First-principles data

With r²SCAN+U, we obtain for triclinic MnNbF₆ (space group P-1, #2) a bulk modulus B_0 of 13 GPa.
With r2SCAN, we obtain for hexagonal Nb₆FeGa₂ (space group P-62m, #189) a bulk modulus B_0 of 172 GPa.
Calculations on orthorhombic V₄P₃ (space group Cmcm, #63) with r2SCAN yield a bulk modulus B_0 of 163 GPa.
With revPBE+D3, we obtain for LaB6 (space group Pm-3m) a bulk modulus B_0 of 181 GPa. Measurements on it find a bulk modulus of 173 GPa (CaB6 type).
With PBEsol, we obtain for orthorhombic Sr₂MgSb₂ (space group Cmc2₁, #36) a bulk modulus B_0 of 33 GPa.
Calculations on rhombohedral Sr₂AuP (space group R3m, #160) with PBEsol yield a bulk modulus B_0 of 34 GPa.
With r2SCAN, we obtain for rhombohedral Y₄MgAl₂ (space group R-3m, #166) a bulk modulus B_0 of 51 GPa.
With r2SCAN, we obtain for WCo2B4 (space group Immm) a bulk modulus B_0 of 333 GPa.
With rev-vdW-DF2, we obtain for B2 FeAl a bulk modulus B_0 of 183 GPa. In experiments on it, the bulk modulus is 152 GPa (B2).
With r²SCAN+rVV10, we obtain for rhombohedral SiTe (space group R3m, #160) a bulk modulus B_0 of 43 GPa.
Calculations on orthorhombic AgNbMoS₄ (space group Cmcm, #63) with r²SCAN+rVV10 yield a bulk modulus B_0 of 78 GPa.
Calculations on rhombohedral BaMg₂Ag₂Sn₂ (space group R-3m, #166) with r2SCAN yield a bulk modulus B_0 of 47 GPa.
With r²SCAN+D4, we obtain for gamma-CuI (space group F-43m, #216) a bulk modulus B_0 of 46 GPa. In the lab, it shows a bulk modulus of 36.6 GPa (powder, high-pressure neutron diffraction).
Calculations on rhombohedral TlPbI₃ (space group R-3, #148) with r2SCAN yield a bulk modulus B_0 of 15 GPa.
Calculations on Ag2MgTeS4 (space group Imma) with r2SCAN yield a bulk modulus B_0 of 74 GPa.
With r2SCAN, we obtain for Ir3Ge2 (space group Cmcm) a bulk modulus B_0 of 249 GPa.
With r2SCAN, we obtain for tetragonal MoRh₄Pt₄ (space group I4/mmm, #139) a bulk modulus B_0 of 284 GPa.
With r2SCAN, we obtain for FePdNi (space group P-6m2) a bulk modulus B_0 of 188 GPa.
With r2SCAN, we obtain for hexagonal Zr₅FePb₃ (space group P6₃/mcm, #193) a bulk modulus B_0 of 106 GPa.
With r2SCAN, we obtain for Ca2SiO4 (space group P21/c) a bulk modulus B_0 of 96 GPa. Measurements on Ca2SiO4 (P21/c) find a bulk modulus of 103 GPa (powder).
Calculations on cubic FeIr (space group Pm-3m, #221) with r2SCAN yield a bulk modulus B_0 of 256 GPa.
Calculations on tetragonal BaMn₂NAs (space group I4mm, #107) with PBEsol yield a bulk modulus B_0 of 99 GPa.
With r²SCAN+U, we obtain for triclinic KAg₂₃Ni₇InF₄₈ (space group P-1, #2) a bulk modulus B_0 of 68 GPa.
With PET-OMAD-S (machine-learned potential), we obtain for PtSi3C3Sn (space group Pm) a bulk modulus B_0 of 157 GPa.